DFT results

Task: estimate the r2SCAN+SOC result for TiGe3 in Cmcm.
Answer: ΔHf -0.2 eV/atom

Q: What does DFT (r2SCAN) give for BaBe2La4O10Sr in P21, #4?
A: The K0 is 127 GPa.

Task: estimate the PET-OMAD-S (machine-learned potential) result for Be2CdTe4Zn in I-4, #82.
Answer: c44 33.25 GPa, VRH Poisson's ratio 0.287, longitudinal sound velocity vl (polycrystalline) 3.870 km s⁻¹, vt (polycrystal) 2.116 km s⁻¹ and Debye temperature ΘD from the average sound velocity 236.7 K

Task: estimate the hybrid DFT (HSE06) result for pyrochlore bismuth pyrotitanate.
Answer: V/N 12 Å3/atom

Task: estimate the hybrid DFT (HSE06) result for InO4W in Cmmm, #65 (biaxial ε∥ = +2%, (001) plane).
Answer: calculated bandgap energy 0.0 eV

Task: estimate the DFT (r2SCAN) result for MgZnCd2TeSe3 in Cm.
Answer: ΔHf -0.9 eV/atom

Q: What does r2SCAN+rVV10 give for the (10-12) facet of Ba2CaTe3 in P-3m1, #164 (top layer Ba2CaTe3, then Ba2CaTe3, from the bulk band edges)?
A: The surface electron affinity is 2.8 eV.

Q: What does DFT (LDA) give for AlAu2Y in Fm-3m, #225?
A: The lowest zone-center optical phonon frequency (negative if imaginary) is 68.48 cm-1.

Q: What does r2SCAN+rVV10 give for rhombohedral Sr3P2O8 (01-12) with an orthorhombic TaVO5 (100) overlayer?
A: The interface separation energy is 1.04 J/m2, the shortest interatomic distance across the interface is 2.05 Å and the interface dipole (ID) is 2.04 eV.

Task: estimate the DFT (r2SCAN) result for Cd2MgO3 in Cmc21, #36.
Answer: single-axis rms displacement u_rms (Mg, 0 K) 0.051 Å, single-axis rms displacement u_rms (Cd, 0 K) 0.041 Å and single-axis rms displacement u_rms (O, 0 K) 0.057 Å

Task: estimate the r2SCAN with spin–orbit coupling result for holes in BaYF5 in C2/c (remark: The holes are so heavy that they may hop rather than move in bands, which the calculation assumes).
Answer: Seebeck coefficient at 600 K and a carrier concentration of 1e+18 cm⁻³ 825 μV/K, Seebeck coefficient at 600 K and a carrier concentration of 1e+19 cm⁻³ 627 μV/K, Seebeck coefficient at 600 K and a carrier concentration of 1e+20 cm⁻³ 429 μV/K and Seebeck coefficient at 600 K and a carrier concentration of 1e+21 cm⁻³ 237 μV/K

Task: estimate the DFT (r2SCAN) result for the 193Ir Mössbauer spectrum of CaIrGaSn in Amm2.
Answer: average isomer shift relative to Ir metal 0.35 mm/s

Q: What does r2SCAN+rVV10 and r2SCAN give for germanium ditelluride (GeTe2) in I-42d, #122?
A: The peak electromechanical coupling k² of the shear thickness mode is 0.4 %, the largest effective e31 of a substrate-clamped film is 0.15 C/m2 and the (e31,f²/ε)_max is 0.2 GPa.

Q: What does r2SCAN+rVV10 give for CuTe in P-3m1?
A: The Re(ε) at 633 nm is -5.6 and the imaginary part of the relative permittivity at 633 nm is 4.5.

Q: What does r2SCAN+rVV10 with HSE06 band edges give for a missing Ga atom in Ga2InTe3 in C2/m, #12 (4i position, fractional coordinates 0.24, 0, 0.29) (remark: further charges may be stable)?
A: The number of unpaired spins in charge state -1 is 0.00, the number of unpaired spins in charge state -2 is 1 and the number of unpaired spins in charge state -3 is 0.00.

Q: What does DFT (r2SCAN) give for MoN6TiZr4 in Amm2, #38?
A: The theoretical density is 7.276 g/cm^3, the nearest-neighbor distance averaged over all atoms is 2.216 Å, the unit-cell edge length a is 5.480 Å, the unit-cell edge length b is 3.085 Å, the unit cell dimension c is 16.00 Å and the average of the 6 shortest interatomic distances from the Mo site is 2.193 Å.

Task: estimate the r2SCAN+D3(BJ) result for C10H6N4O4 in Fmmm, #69.
Answer: lowest zone-center optical phonon frequency (negative if imaginary) 87.20 cm-1

Task: estimate the r2SCAN+rVV10 result for MnTe3Zr in P21/m, #11 (T/K = 300).
Answer: 50% quantile of the κL-weighted phonon frequency distribution for a 100 nm grain size 47 cm-1 and 90% quantile of the κL-weighted phonon frequency distribution for a 100 nm grain size 118 cm-1

Task: estimate the DFT (r2SCAN) result for Ge4Pd4Sc2Zr in Immm, #71.
Answer: elastic tensor component C44 62.6 GPa, elastic tensor component C55 55.9 GPa and elastic tensor component C66 76.4 GPa

Task: estimate the DFT (r2SCAN) result for ordered Sn0.5Ge0.5O2 in Cmmm, #65.
Answer: electron polaron coupling constant α 1.04, stabilisation energy of the electron polaron 81 meV, polaron effective mass m*p (electron) 0.27 m_0, αh 2.61, polaronic binding energy of a hole 210 meV and polaron mass for holes 2.5 m_0

Q: What does DFT (r2SCAN) give for Sc4MgRu3 in P4/mmm?
A: The K0 is 94 GPa.

Task: estimate the DFT (r2SCAN) result for LaO9Sb3 in Cmcm, #63 (T/K = 300).
Answer: lattice thermal conductivity along the a axis 8.9 W m⁻¹ K⁻¹, lattice contribution to the b-axis thermal conductivity 7.2 W m⁻¹ K⁻¹ and c-axis phonon thermal conductivity kph 5.2 W m⁻¹ K⁻¹

Q: What does LDA+SOC give for a slab model of the (110) surface of lanthanum dititanate (La2Ti2O7) (about 12 Å thick, orientation given in the ordered crystal's axes, with selenium in place of the outermost oxygen)?
A: The electron affinity is 3.7 eV.

Task: estimate the hybrid DFT (HSE06) result for BaCuS2SeY in Cmcm, #63.
Answer: calculated bandgap energy 2.0 eV

Task: estimate the r2SCAN0 result for CrHf7O16 in P1, #1.
Answer: theoretical density 9.61 g/cm^3 and energy relative to competing phases 62 meV/atom

Q: What does DFT (r2SCAN) give for CsH4LiN2O6S2 in P-1, #2?
A: The V/N is 13 Å3/atom.
Measurements on CsH4LiN2O6S2 (P-1) find a volume of 12.56 Å³/atom (diffraction).

Q: What does DFT (r2SCAN) give for PdPtSn2Sr in P4/nmm, #129?
A: The g(EF) is 0.43 per eV per atom.

Task: estimate the DFT (r2SCAN) result for Ag5Au4Sn in C2/m.
Answer: g(EF) 0.29 per eV per atom

Q: What does r2SCAN with HSE06 band edges give for an O self-interstitial in Ca4O9Ta2 in P21/c, #14 (in the growth limit that most favours this defect) (remark: further charges may be stable)?
A: The formation energy for EF in the middle of the band gap is 2.26 eV.

Q: What does SOGGA give for AsCa2Mg2P2SbSr2 in Cm, #8?
A: The energy of mixing ΔE_mix (reference states: Sr2Ca2Mg2AsP3 and Sr2Ca2Mg2Sb3As, both in space group Cm) is 11.93 meV/atom.

Q: What does r2SCAN+rVV10 give for CrCuSrTe3 in Cmcm, #63?
A: The elastic tensor component C44 is 15.8 GPa, the elastic tensor component C55 is 19.6 GPa and the elastic tensor component C66 is 39.6 GPa.

Task: estimate the DFT (r2SCAN) result for a dilute solid solution of vanadium in Pd7Se2 in P21/c, #14 (remark: it replaces Se).
Answer: solution energy referenced to the solute chemical potential at saturation 0.79 eV and volume change of the host lattice -1.8 Å³ per solute atom